antimony trisulfide (Sb2S3) in C2/m, monoclinic, conduction electrons by r2SCAN with spin–orbit coupling => thermopower at 300 K for a doping level of 1e+18 cm⁻³ -483 μV K⁻¹, thermopower at 300 K for a doping level of 1e+19 cm⁻³ -290 μV K⁻¹, thermopower at 300 K for a doping level of 1e+20 cm⁻³ -126 μV K⁻¹, thermopower at 300 K for a doping level of 1e+21 cm⁻³ -21 μV K⁻¹
NiCoSi4 in P4/mmm, tetragonal by phonons alone in r2SCAN, at 300 K => electron mean free path λ at 300 K (r2SCAN, with any SOC correction) 23.7 nm, resistivity due to phonon scattering at 300 K, calculated with the r2SCAN functional and any correction for spin-orbit interaction 6.35 μΩ-cm
Ge7STe6 in R-3m, rhombohedral by MACE-MPA-0 (machine-learned potential) => incompressibility 51 GPa
PdNi3Ti3 in P63/m, hexagonal by r²SCAN => density of states at the Fermi level 0.94 per eV per atom
Zn5TeSe4 in R3m, electrons by r2SCAN with spin–orbit coupling (remark: The undoped crystal's own electrons and holes change the coefficient by 10 μV/K or more up to 10¹⁸ per cm³ at 900 K, and the second set's often at heavier doping and lower temperature too. Those values hang on the gap, and on giving electrons and holes the same relaxation time. r2SCAN usually makes a gap too narrow. HSE06 gives these bands a gap of 1.17 eV) => thermopower at 900 K for a doping level of 1e+18 cm⁻³ -364 μV K⁻¹, thermopower at 900 K for a doping level of 1e+19 cm⁻³ -192 μV K⁻¹, thermopower at 900 K for a doping level of 1e+20 cm⁻³ -66 μV K⁻¹
WLaO4 in Cmmm, orthorhombic by PBEsol (remark: without LO-TO splitting) => ω_max(Γ) 784 cm-1
Al2PtNb in P4/mmm, tetragonal by r²SCAN => electronic density of states near the Fermi level (within about 0.2 eV) 0.449 states/eV per atom, average Fermi velocity 4.555 10⁵ m/s
CrSbS4 in C2/m by r2SCAN+rVV10 => band center ε_3p − E_VBM of occupied S states -2.56 eV
Cu3P in Pm-3m by LDA => minimum optical phonon frequency ω_min at the Γ point (imaginary modes negative) -124.4 cm-1
AlGa2AuCa in Imm2, orthorhombic by r²SCAN => ⟨ε2^inter⟩ (800–2500 nm) 15
I-42d MgSiAs2(110) on Pnma Sr2Ge(001) by r2SCAN+rVV10 with HSE06 band edges => valence band step from the substrate to the film -0.72 eV, conduction band step from the substrate to the film 0.25 eV
ZnAl3Mn4 in Im-3m, cubic by PBEsol => calculated density 6.106 g/cm³, ⟨dNN⟩ 2.528 Å, lattice parameter a 5.839 Å, avg. distance from Al to its 8 NNs 2.528 Å, avg. distance from Zn to its 8 NNs 2.528 Å
MnRhAs in P-62m by r²SCAN => Mn phonon band center 145 cm-1, Rh phonon band center 140 cm-1, As phonon band center 188 cm-1
V3Te4 in C2/m, monoclinic by r²SCAN (remark: the magnetic order is undecided) => magnetic moment per atom 1.0 μ_B/atom
NaLiSnBr4 in Imma by r2SCAN+rVV10 => distance between the nearest lithium and bromine atoms 2.52 Å, distance between the nearest sodium and bromine atoms 2.92 Å, distance between the nearest tin and bromine atoms 2.95 Å
KOsF6 in R-3 by r²SCAN => highest lattice vibrational frequency 680 cm-1, first moment of the normalized phonon density of states 277 cm-1, θD (from mean phonon frequency) 531 K, largest gap in the phonon spectrum 314 cm-1, zero-point energy (ZPE) 51.5 meV atom⁻¹, isochoric specific heat capacity (298 K) 0.481 J/g·K
BiInTeO6 in P-31c by r²SCAN (remark: no self-trapped carrier was found) => self-trapping energy EST of a hole 0.00 eV
Co7NiSi16 in Fm-3m, at 300 K by r²SCAN (remark: metallic, and in good metals electrons carry most of the heat; the lattice part leaves out scattering by electrons, so may be too high) => κel at 300 K from the Wiedemann–Franz relation 79 W/mK, lattice component of thermal conductivity (κl) 23 W/mK, lattice thermal conductivity κl in the absence of isotopic disorder 23 W/mK, lattice thermal conductivity at a grain size of 100 nm 15 W/mK, lattice thermal diffusivity 8.2 mm²/s, constant-volume volumetric heat capacity ρc_v 2.77 MJ/(m³ K), specific-heat-weighted anharmonic phonon linewidth in percent of frequency 0.65
Rb2AsF5 in Cmcm, orthorhombic by HSE06 => theoretical minimum direct energy gap 6.74 eV, theoretical band gap including spin-orbit coupling 6.62 eV
RhPtGa3 in Immm by r²SCAN => cell volume per atom 16 Å³/atom
a-(GeO2)0.343(Ga2O3)0.143(SnO2)0.286(WO3)0.229 by r2SCAN+rVV10 (remark: a learned potential made the glass) => mass density (ρ) 5.21 g/cm³
ScNa2O6Br in R-3, rhombohedral by PBEsol (remark: doubtful: two programs disagree under PBEsol) => electron effective mass 1.01 m_0
calcium metaborate (CaB2O4) in P63, hexagonal by r²SCAN => cell volume per atom 9 Å³/atom; vs expt.: CaB2O4 (Pccn): volume 10.35 Å³/atom (diffraction)
RhTl2F5 in C2/c, monoclinic by r²SCAN => electron density-of-states effective mass 6.9 m_0, conduction band effective density of states Nc at 300 K 4.5e+20 per cm³, energy distance from the lowest conduction band to the next 0.95 eV, hole eff. mass 3.2 m_0, density of states effective mass of holes 3.4 m_0, valence band effective density of states Nv at 300 K 1.5e+20 per cm³